Simulation summary

Pt9CrY2 (P4/mmm, #123) was studied in r²SCAN, where its Cr spin moment magnitude (with SOC) equals 3.17 Bohr magnetons.

Within r²SCAN, BaOsP2O8 (C2/m, #12) is found to have an energy above the convex hull of 4 meV atom⁻¹, a cohesive energy Ec of 5.62 eV per atom, a theoretical density of 5.19 g cm⁻³ and a formation energy with SOC of -2.315 eV per atom.

Within HSE, SnSe (I4mm, #107) is found to have a calculated Eg^dir of 0.29 eV, a calculated electronic band gap Eg with SOC included of 0.09 eV and a calculated smallest direct gap including spin–orbit coupling (SOC) of 0.09 eV. Experiment gives SnSe (orthorhombic (GeS-type, Pnma)) a smallest direct gap of 1.07 eV (single crystal, 20 K, photoreflectance). Experiment gives SnSe (orthorhombic distorted rocksalt) a band gap of 0.9 eV.

A (102)-oriented surface of GaCu2O4 (I41/amd, #141) was studied in r²SCAN, where its surface energy per unit area equals 1.25 J m-2.

CoAlF5 (C2/m) was studied in r²SCAN+U shifted to the HSE06 gap, where its index of refraction along b at a wavelength of 589 nm equals 1.43, its RI (589 nm, ⊥ bc plane) equals 1.44 and its refractive index at 589 nm for light polarized along c equals 1.45.

Pd6InAs (P4/mmm) was studied in r²SCAN, where its shear modulus G equals 45.2 GPa, its Young's modulus E equals 124 GPa, its Poisson ratio (ν) equals 0.38, its theoretical density equals 11.1 g cm⁻³, its B equals 167 GPa and its AU equals 0.88.

Within r²SCAN, Rb3Ag2HP4O14 (P-1) is found to have an energy above the convex hull of 2 meV atom⁻¹, a cohesive energy Ec of 4.64 eV per atom and a theoretical density of 3.67 g cm⁻³.

A (111)-oriented surface of L12 Rh3Zr (Rh3Zr-terminated, with Rh3Zr beneath) was studied in r²SCAN, where its surface energy per unit area equals 2.26 J m-2.

Within r²SCAN+U, V2O9P2 (Pnma, #62) is found to have an average V Bader charge of 2.28 e, an average P Bader charge of 3.89 e and an average O Bader charge of -1.37 e.

Within r²SCAN+rVV10, InSiTe3 (C2/m, #12) (absolute temperature 300 K) is found to have a wavenumber below which modes carry 50% of the heat in a polycrystal with 100 nm grains of 35 cm⁻¹ and a wavenumber below which modes carry 90% of the heat in a polycrystal with 100 nm grains of 71 cm⁻¹.

A vacant S site in Ti2La2O5S2 (I4/mmm, #139) (in the growth regime where the defect forms most readily) was studied in r²SCAN with HSE06 band edges (remark: further charges may be stable; By its imaginary polar vibration the perfect crystal would distort at 0 K, and these numbers are for the undistorted form), where its E_form at the VBM (q = +2) equals -2.09 eV, its E_form at the VBM (q = +1) equals -0.02 eV and its E_form at the VBM (q = 0) equals 2.05 eV.

CoTi6Te2 (P-62m, #189) was studied in r²SCAN, where its calculated VBM–CBM gap equals 0.00 eV.

Zr5Ir2Bi2 (Cmce) was studied in r²SCAN, where its Bi 6p electron count per atom (filled states) equals 3.8 and its mean energy of the filled bismuth 6p states measured from the Fermi level equals -2.82 eV.

PbSi3CGe3 (Pmm2, #25) was studied in PET-MAD-S 1.6 (machine-learned potential), where its lowest zone-center optical phonon frequency (negative if imaginary) equals 79.81 cm⁻¹.

CsNa2Bi (Pmmn) was studied in TPSS (remark: doubtful: the gap is so narrow that the bands may be crossed or inverted), where its calculated smallest valence-to-conduction band gap at the same k-point equals 0.132 eV.

Within BLYP, VAlGe (P4/nmm, #129) is found to have a formation energy per atom of -0.18 eV per atom.

Within r²SCAN+rVV10, Ag2Rb4SbAs (Amm2, #38) is found to have an energy above the convex hull of 2 meV atom⁻¹, a cohesive energy Ec of 2.40 eV per atom, a theoretical density of 4.53 g cm⁻³ and a formation energy with SOC of -0.463 eV per atom.

Within r²SCAN, In4HgP4S (R3m, #160) is found to have an ordinary index of refraction no (E ⊥ c) of 3.065 and a refractive index for light polarized along the c axis of 3.108.

Sr2MgMoO6 (P-1) was studied in HSE, where its average volume per atom equals 12.3 Å3/atom. Measurements on it find a volume of 12.29 Å³/atom (diffraction).

Within r²SCAN, PtSr6Ba8 (R-3, #148) is found to have a formation energy per atom of -0.16 eV per atom.

Within r²SCAN, stannite-type GaZn2CuS4 is found to have a maximum thickness-mode coupling k_t² for longitudinal bulk acoustic waves of 0.1 %, a largest d33 over all crystal orientations of 1.3 pC/N, a largest e33 over all crystal orientations of 0.13 C/m², a largest transverse piezoelectric stress coefficient e31,f of a film clamped in plane of 0.12 C/m², a piezoelectric voltage coefficient g33 along the direction of its maximum of 16.1 mV m/N and a highest thin-film figure of merit for energy harvesting (e31,f²/ε) of 0.2 GPa.

A (010)-oriented surface of RhMg2Ca (Pnma, #62) (11.7-Å-thick slab) was studied in HISS, where its WF equals 3.23 eV.

Au4Pd3Cr (Immm, #71) was studied in r²SCAN, where its plasma frequency ωp equals 4.01 eV, its root mean square (RMS) electron velocity on the Fermi surface equals 5.10 ×10⁵ m/s, its ρλ equals 17.2 ×10⁻¹⁶ Ω m², its plasma frequency along the direction where it is lowest equals 3.73 eV, its highest plasma frequency ωp in any direction equals 4.23 eV and its ρλ product along the best axis equals 16.0 ×10⁻¹⁶ Ω m².

Within r²SCAN+rVV10, C8H6Cl2LiN2O5 (P-1) is found to have an energy separation between the two highest valence bands of 0.92 eV.